Within r2SCAN+U, AgMnF3 (R3m) is found to have a largest site-resolved magnetic moment of 4.19 Bohr magnetons, a magnetic polarization J of 0.00 T and an energy of the lowest non-ferromagnetic order relative to the ferromagnetic state of -31.4 meV per magnetic atom. VGa$_{2}$ (P6/mmm) was studied in DFT-PBEsol, where its lowest q = 0 optical phonon frequency ν$_{opt}$ (minus sign if imaginary) equals 78.75 cm⁻¹. Within DFT-r2SCAN, Bi$_{2}$O$_{3}$ (P$\bar{3}$m1) is found to have a density of 10.10 g/cm³, a formation energy with respect to competing phases of 103 meV/atom and an energy of cohesion of 3.80 eV/atom. Measurements on Bi2O3 (P21/c) find a cohesive energy of 1735.6 kJ/mol, or 3.5977 eV per atom (298 K, standard enthalpy of atomisation). Measurements on Bi2O3 (bismite, P21/c) find a density of 9.37 g/cm³. NbOBr2 (Cm) was studied in rev-vdW-DF2, where its density equals 4.90 g/cm³. L12 Pt$_{3}$Ga (Pm$\bar{3}$m) was studied in DFT-r2SCAN, where its V/N equals 15.0 A^3/atom. In experiments on Pt3Ga (P4/mbm), the volume is 14.76 Å³/atom (diffraction). Within DFT-r2SCAN, Ga3InN (Pm-3m) is found to have a V/N of 16.9 A^3/atom. Within DFT-r2SCAN, Tl$_{4}$BaV$_{2}$O$_{8}$ (I4$_{1}$/a) is found to have a theoretical energy gap of 3.11 eV. Within DFT-PBEsol, HgSO$_{4}$ (F$\bar{4}$3m) is found to have a lowest q = 0 optical phonon frequency ν$_{opt}$ (minus sign if imaginary) of -150.2 cm⁻¹ and a ⟨ε$_{∞}$⟩ of 2.330.